First-principles data

CoRuAlSi (cobalt ruthenium aluminum silicide) (Pmmm) was studied in r²SCAN, where its K<sub>0</sub> equals 236 GPa.
Within r²SCAN, CoGa<sub>4</sub>N<sub>5</sub> (cobalt gallium nitride) (P3m1) is found to have a K<sub>0</sub> of 192 GPa.
ScCu4Ga (F-43m) was studied in GGA-PBEsol, where its K<sub>0</sub> equals 135 GPa.
TiAu<sub>3</sub>Al<sub>2</sub> intermetallic (P6<sub>3</sub>/mmc) was studied in r²SCAN, where its K<sub>0</sub> equals 129 GPa.
Within r²SCAN, NaNb<sub>6</sub>Se<sub>8</sub> (sodium niobium selenide) (P-3) is found to have a K<sub>0</sub> of 84 GPa.
BaCaZn<sub>2</sub>Cd<sub>2</sub> intermetallic (P-3m1) was studied in HSE, where its K<sub>0</sub> equals 31 GPa.
Within r²SCAN, YZrAl<sub>4</sub> intermetallic (F-43m) is found to have a K<sub>0</sub> of 102 GPa.
Y<sub>4</sub>ScSe<sub>5</sub> (yttrium scandium selenide) (I4/mmm) was studied in r²SCAN, where its K<sub>0</sub> equals 84 GPa.
LuPdAl intermetallic (P-62m) was studied in r²SCAN, where its K<sub>0</sub> equals 111 GPa.
monoclinic lead chromate was studied in rVV10, where its K<sub>0</sub> equals 55 GPa. As measured, PbCrO4 (P21/c) has a bulk modulus of 57 GPa (powder, 295 K, X-ray diffraction in a diamond cell).
Within r²SCAN, BaPdPt<sub>2</sub>In<sub>4</sub> intermetallic (R-3m) is found to have a K<sub>0</sub> of 68 GPa.
BiK<sub>2</sub>SbS<sub>2</sub>Te<sub>2</sub> (Pm) (SL with (m, n) = (1, 1)) was studied in MACE-MPA-0 (machine-learned potential), where its K<sub>0</sub> equals 23 GPa.
Within r²SCAN, YCoP (I41md) is found to have a K<sub>0</sub> of 127 GPa.
CsTlPb<sub>2</sub>Cl<sub>6</sub> (cesium thallium lead chloride) (R3) was studied in PET-MAD-S 1.6 (machine-learned potential), where its K<sub>0</sub> equals 20 GPa.
infinite-layer NiNdO<sub>2</sub> was studied in r²SCAN, where its K<sub>0</sub> equals 169 GPa.
Within r²SCAN, Ti<sub>8</sub>CN<sub>7</sub> (Fm-3m) is found to have a K<sub>0</sub> of 293 GPa.
Pd<sub>2</sub>AuAgSr<sub>2</sub>Si<sub>4</sub> (C222) was studied in SevenNet-l3i5 (machine-learned potential), where its K<sub>0</sub> equals 87 GPa.
YScMg2Au4 (R-3m) was studied in r²SCAN, where its K<sub>0</sub> equals 97 GPa.
Rb<sub>2</sub>AgVSe<sub>4</sub> (rubidium silver vanadium selenide) (P4<sub>2</sub>/nnm) was studied in r2SCAN+rVV10, where its K<sub>0</sub> equals 30 GPa.
AlPSe<sub>4</sub> (P-42c) was studied in r2SCAN+rVV10, where its K<sub>0</sub> equals 19 GPa.
NbNiSbO<sub>6</sub> (P-42<sub>1</sub>m) was studied in r2SCAN+U, where its K<sub>0</sub> equals 191 GPa.
Within r²SCAN, Hf<sub>2</sub>GaC (hafnium gallium carbide) (P6<sub>3</sub>/mmc) is found to have a K<sub>0</sub> of 150 GPa.
Ta2VFeCo2 (C2/m) was studied in GGA-PBEsol, where its K<sub>0</sub> equals 262 GPa.
Within r²SCAN, CaNb15N16 (Fmm2) is found to have a K<sub>0</sub> of 314 GPa.